Computed values

Formula	Symmetry	System	Functional	Remark	Result	lab value
Mg2CaPAs	P3m1	-	GGA-PBEsol	-	calculated smallest direct gap 1.958 eV	-
K2NiF4-type Ca2SiO4	I4/mmm	(001) surface, 17.4 Å film	HSE	-	calculated smallest direct gap 4.557 eV	-
OCl2	I41/amd	at 1 GPa	r2SCAN+D3(BJ)	-	calculated smallest direct gap 1.410 eV	-
SnTe	Cmc21	-	HSE	-	calculated smallest direct gap 1.077 eV	SnTe (NaCl type, Fm-3m): band gap 0.18 eV (at L)
Cu2SrSiSe2Te2	C2	-	r²SCAN	-	calculated smallest direct gap 1.248 eV	-
AsSBr	P63mc	-	HSE06+D3(BJ)	-	calculated smallest direct gap 2.145 eV	-
AuBa2Sb	Fm-3m	under biaxial strain of +1.5% in the (001) plane	M08-HX	-	calculated smallest direct gap 3.195 eV	-
InGaAsSb	Cm	(010) surface, 10.8 Å film	HSE	-	calculated smallest direct gap 1.270 eV	-
Ga4AlPN6	R3	on the lattice of Ga4AlBN6	DD-RSH-CAM	-	calculated smallest direct gap 2.774 eV	-
W2MoS6	Cm	-	r²SCAN	-	calculated smallest direct gap 1.594 eV	-
LaSeCl	Pmmn	on the lattice of YSeCl	HSE06+D3	-	calculated smallest direct gap 2.772 eV	-
Al4GaInP6	P3m1	-	GW (G0W0@r2SCAN)	-	calculated smallest direct gap 2.331 eV	-
BeNaKGeBr6	R3	fixed KNaBeGeCl6 cell	HSE	-	calculated smallest direct gap 4.658 eV; hole mass (harmonic mean over directions) 2.306 m_e	-
Zn3Cd3S2Te4	Cm	under biaxial strain of +1% in the (001) plane	HSE	-	calculated smallest direct gap 1.055 eV; energy relative to the unstrained cell 1.609 meV/atom; mean in-plane stress, positive in tension 0.884 GPa	-
CsBrF2	Pnnm	+0.5% biaxial strain in the (010) plane	TASK	-	calculated smallest direct gap 4.579 eV	-
LiIO3	P63	-	LDA	-	calculated smallest direct gap 2.930 eV	-
Ag2Cs2SeTe	P4mm	fixed Cs2Na2SeTe cell	mBJ	-	calculated smallest direct gap 2.058 eV	-
Hf2N2S	I4/mmm	-	AM05	-	calculated smallest direct gap 1.359 eV	-
LiSeAsS	Cm	-	HSEsol	-	calculated smallest direct gap 0.770 eV	-
Rb4SSe	R-3m	on the lattice of Cs4SSe	HLE17	-	calculated smallest direct gap 2.686 eV	-
SnPb2SrTe3S	Pm	uniaxial strain ∥ [100]: -2%	B3LYP	-	calculated smallest direct gap 1.761 eV	-
GaIn2Cd3Sb3S3	Cm	-	HSE	-	calculated smallest direct gap 0.453 eV	-
HgCs2ClBr3	Immm	under biaxial strain of -1% in the (100) plane	GGA-PBEsol	-	calculated smallest direct gap 2.171 eV	-
AlSc5N6	Pmmm	-	TPSSh	-	calculated smallest direct gap 0.838 eV	-
Ba2CdPBi	Cmc21	-	r²SCAN	doubtful: this method may have relaxed the cell to another structure than the given one	calculated smallest direct gap 0.678 eV	-
CuMgRbTe2	I-4m2	-	SCAN	-	calculated smallest direct gap 1.935 eV	-
CdBr2	-	2D sheet, bilayer, 0° twist, Br over deeper-lying Br	GLLB-SC	-	calculated smallest direct gap 5.191 eV	-
TiSn2S4Se2	P-3m1	-	LDA	-	calculated smallest direct gap 0.301 eV	-
ZnInPS	R3m	-	CAM-B3LYP	-	calculated smallest direct gap 4.391 eV	-
Sn6SSeTe4	P-3m1	-	LC-ωPBE	doubtful: the run may have ended in a false, metastable or unconverged electronic or spin state	calculated smallest direct gap 0.793 eV	-
Y2Ba2O5	P4/mmm	-	HSE	-	calculated smallest direct gap 3.562 eV	-
B-Ta2O5	-	-	HSE	-	calculated smallest direct gap 4.850 eV	Ta2O5 (Amm2): band gap 4.0 eV (powder, diffuse reflectance)